formula; space group; system; theory; remark; volume [Å3/atom]; observed
tetragonal CaAl4; I4/mmm, tetragonal; -; r2SCAN; -; 21.0; -
Pt; Fm-3m; -3% biaxial strain in the (001) plane; PBE; -; 15.3; unstrained Pt (Fm-3m): volume 15.08 Å³/atom (diffraction)
cubic Ba2HfPoO6; Fm-3m, cubic; -; HSE06; -; 15.8; -
InOCl; Pmmn; -; r2SCAN+rVV10; -; 19.4; -
ZrSiC2; R3m; -; MACE-MPA-0 (machine-learned potential); -; 13.4; -
cubic Na3SbSe4; -; -; r2SCAN+rVV10; -; 25.6; volume 26.38 Å³/atom (diffraction)
hexagonal LiGaGe; P63mc, hexagonal; -; PBE+D3(BJ); -; 17.0; volume 17.07 Å³/atom (diffraction)
cubic CaF2; Fm-3m, cubic; -; PBEsol; -; 13.3; volume 13.59 Å³/atom (diffraction)
tetragonal MgZn2Te3; I-4m2, tetragonal; -; PET-OMat-S (machine-learned potential); -; 31.2; -
orthorhombic SrCaZnBiAs; Ima2, orthorhombic; -; HSE06; -; 29.0; -
MgHg2TeO6; R-3; -; r2SCAN; -; 12.0; -
zavaritskite (BiOF); P4/nmm, tetragonal; -; r2SCAN+rVV10; -; 14.3; volume 14.66 Å³/atom (diffraction)
tetragonal RbPtTl4Te2; P4/mmm, tetragonal; -; r2SCAN+rVV10; -; 32.4; -
Li2CeCu2Si2; R-3m; -; r2SCAN+rVV10; -; 16.2; -
NbSiBr7Cl; C2/m; -; r2SCAN+D4; -; 34.8; -
hexagonal NaLi2As; P63/mmc, hexagonal; -; r2SCAN; -; 19.4; -
B2 RbCl; -; -; PBE+D3(BJ); -; 30.4; RbCl (Fm-3m): volume 35.63 Å³/atom (diffraction)
TiSiN2O; P21; -; MACE-MPA-0 (machine-learned potential); -; 14.4; -
tetragonal Tl4CdTe3; I4/mcm, tetragonal; -; r2SCAN; -; 31.5; -
tetragonal CsLaS6; P4/nbm, tetragonal; -; r2SCAN; -; 26.7; -
beta-NiZn; Pm-3m, cubic; -; PBE; -; 12.0; volume 12.30 Å³/atom (diffraction)
Ti2VO6; P42/mnm; -; PBE; -; 10.4; -
rhombohedral Mn3BiSb2; R-3m, rhombohedral; -; r2SCAN; -; 22.9; -
Na2Mn3F8; R-3m; -; PBE; -; 14.9; -
NaLi3TeO5; P-1; -; r2SCAN; -; 9.9; -
tetragonal Li3CuCl2; P4/nmm, tetragonal; -; optB86b-vdW; -; 16.7; -
D022 TiAl3; -; at a pressure of 3 GPa; EAM (force field); doubtful: it relaxed to a cell whose proportions differ from the given one's by over 8%; 16.3; -
δ′-Ti2N; I41/amd; -; PBEsol; -; 12.3; volume 12.58 Å³/atom (diffraction)
orthorhombic ordered W0.5Mo0.5Se2; Pmmn, orthorhombic; -; PET-OMAD-S+D3(BJ) (machine-learned potential); -; 18.8; -
Pb2OIBr; Cmme; -; r2SCAN+rVV10; -; 28.7; -
Na6SeI; Amm2; -; r2SCAN+rVV10; -; 33.1; -
LuCdGe; P63mc; -; MACE-MPA-0 (machine-learned potential); doubtful: it relaxed to a cell whose proportions differ from the given one's by over 8%; 21.8; -